Q: What does GGA-PBE give for hexagonal close-packed rhenium (at 2 GPa)?
A: The average volume per atom is 14.9 A^3/atom.
As measured, Re (P63/mmc) at ambient pressure has a volume of 14.71 Å³/atom (diffraction).

Q: What does r2SCAN meta-GGA give for O₈SnTe₃ (space group Ia3̄)?
A: The ΔE_f is -1.28 eV per atom.
In experiments on it, the formation enthalpy is -1613.7 kJ/mol (cubic, 296 K, Knudsen effusion mass spectrometry).

Q: What does r2SCAN meta-GGA give for AlGeO₅Y (space group Pbam)?
A: The mass per unit volume is 5.27 g/cm^3, the ΔE vs. competing phases is 16 meV per atom and the atomization energy per atom is 6.22 eV per atom.

Q: What does r2SCAN meta-GGA give for Cs₂Nb₃O₁₂Re (space group R3m)?
A: The r2SCAN-calculated ε_inf is 4.83.